Benchmark for Ca3Fe2Si3O12 (Ia-3d)

### C11
| source | value | notes |
|---|---|---|
| revPBE | 224 GPa | calculated |
| revPBE+D3 | 254 GPa | calculated |
| r²SCAN | 282 GPa | calculated |
| optB88-vdW | 260 GPa | calculated |
| r²SCANh | 293 GPa | calculated |
| vdW-DF3-opt2 | 263 GPa | calculated |
| HSE06 | 281 GPa | calculated |
| PBE0 | 282 GPa | calculated |
| LDA | 286 GPa | calculated |
| r²SCAN+D3 | 289 GPa | calculated |
| vdW-DF-cx | 263 GPa | calculated |
| PBE | 241 GPa | calculated |
| PBEsol | 262 GPa | calculated |
| HSE06+D3 | 298 GPa | calculated |
| lab | 289 GPa | andradite, garnet, single crystal, 298 K, 96 mol% andradite |

### Highest zone-center phonon (calculated without LO-TO splitting)
| source | value | notes |
|---|---|---|
| r²SCAN+U | 992 cm⁻¹ | calculated |
| lab | 995 cm⁻¹ | andradite, highest Raman-active band, Raman spectroscopy |

### Density
| source | value | notes |
|---|---|---|
| r²SCAN+U+rVV10 | 3.87 g/cm³ | calculated |
| r²SCAN | 3.85 g/cm³ | calculated |
| r²SCAN+U | 3.84 g/cm³ | calculated |
| lab | 3.9 g/cm³ | andradite, specific gravity |
| lab | 3.86 g/cm³ | garnet, 298 K, X-ray diffraction |
| lab | 3.75 g/cm³ | andradite garnet, specific gravity of mineral |

### C44
| source | value | notes |
|---|---|---|
| PBEsol | 75.1 GPa | calculated |
| PBE0 | 82.5 GPa | calculated |
| HSEsol | 85.1 GPa | calculated |
| vdW-DF2 | 70.4 GPa | calculated |
| optB88-vdW | 75 GPa | calculated |
| revPBE | 68.4 GPa | calculated |
| LDA | 79.9 GPa | calculated |
| PBE | 71.4 GPa | calculated |
| r²SCAN+U | 81.9 GPa | calculated |
| r²SCAN | 81.6 GPa | calculated |
| HSE06 | 82.2 GPa | calculated |
| BLYP | 69.7 GPa | calculated |
| rVV10 | 72.7 GPa | calculated |
| optB86b-vdW | 75.3 GPa | calculated |
| lab | 85 GPa | andradite, garnet, single crystal, 298 K, 96 mol% andradite |

### Mean speed of sound
| source | value | notes |
|---|---|---|
| r²SCAN+U | 5.32 km/s | calculated |
| lab | 5.386 km/s | measured elastic constants |

### C12
| source | value | notes |
|---|---|---|
| LDA | 99 GPa | calculated |
| r²SCAN+D4 | 92.2 GPa | calculated |
| r²SCAN+U | 90.1 GPa | calculated |
| PBE0 | 89.6 GPa | calculated |
| r²SCAN | 90.6 GPa | calculated |
| BEEF-vdW | 77.8 GPa | calculated |
| PBEsol | 89 GPa | calculated |
| optB86b-vdW | 87.4 GPa | calculated |
| PBE | 81.7 GPa | calculated |
| HSE06 | 88.9 GPa | calculated |
| B3LYP | 85.5 GPa | calculated |
| LAK | 87.4 GPa | calculated |
| r²SCAN+rVV10 | 93.5 GPa | calculated |
| RPBE | 74.4 GPa | calculated |
| lab | 92 GPa | andradite, garnet, single crystal, 298 K, 96 mol% andradite |

### Lattice constant a
| source | value | notes |
|---|---|---|
| BEEF-vdW | 12.22 Å | calculated |
| r²SCANh | 12.04 Å | calculated |
| r²SCAN | 12.06 Å | calculated |
| LDA | 11.9 Å | calculated |
| B3LYP | 12.16 Å | calculated |
| PBE | 12.19 Å | calculated |
| revPBE | 12.29 Å | calculated |
| r²SCAN+rVV10 | 12.03 Å | calculated |
| rev-vdW-DF2 | 12.1 Å | calculated |
| PBEsol | 12.04 Å | calculated |
| PBE0 | 12.06 Å | calculated |
| revPBE+D3 | 12.11 Å | calculated |
| HSE06 | 12.07 Å | calculated |
| HSE06+D3 | 11.98 Å | calculated |
| lab | 12.048 Å | andradite |
| lab | 12.02 Å | andradite |
| lab | 12.059 Å | andradite |

### Transverse speed of sound
| source | value | notes |
|---|---|---|
| r²SCAN+U | 4.78 km/s | calculated |
| lab | 4.85 km/s | andradite (garnet) |

### Formation energy
| source | value | notes |
|---|---|---|
| LDA | -2.87 eV/atom | calculated |
| BLYP | -2.65 eV/atom | calculated |
| PBEsol | -2.625 eV/atom | calculated |
| PBE0 | -2.808 eV/atom | calculated |
| revPBE+D3 | -2.562 eV/atom | calculated |
| PBE+D3 | -2.63 eV/atom | calculated |
| HSE06 | -2.795 eV/atom | calculated |
| PBE | -2.544 eV/atom | calculated |
| r²SCAN+U+rVV10 | -2.974 eV/atom | calculated |
| revPBE | -2.394 eV/atom | calculated |
| B3LYP | -2.898 eV/atom | calculated |
| revTPSS | -2.614 eV/atom | calculated |
| r²SCAN | -2.889 eV/atom | calculated |
| BEEF-vdW | -2.603 eV/atom | calculated |
| lab | -5778.1 kJ/mol, or -2.9943 eV/atom | formation enthalpy, andradite, 298.15 K |

### Shear modulus
| source | value | notes |
|---|---|---|
| r²SCANh | 90.5 GPa | calculated |
| PBE | 74.5 GPa | calculated |
| optB88-vdW | 79.4 GPa | calculated |
| B3LYP | 84.3 GPa | calculated |
| BLYP | 72 GPa | calculated |
| r²SCAN | 86.9 GPa | calculated |
| revPBE+D3 | 78.3 GPa | calculated |
| PBE0 | 87.8 GPa | calculated |
| PBEsol | 79.4 GPa | calculated |
| r²SCAN+D3 | 88.8 GPa | calculated |
| BEEF-vdW | 74.6 GPa | calculated |
| r²SCAN0 | 94.9 GPa | calculated |
| HSE06 | 87.4 GPa | calculated |
| LDA | 85.1 GPa | calculated |
| lab | 90 GPa | andradite, garnet, single crystal, 298 K, 96 mol% andradite |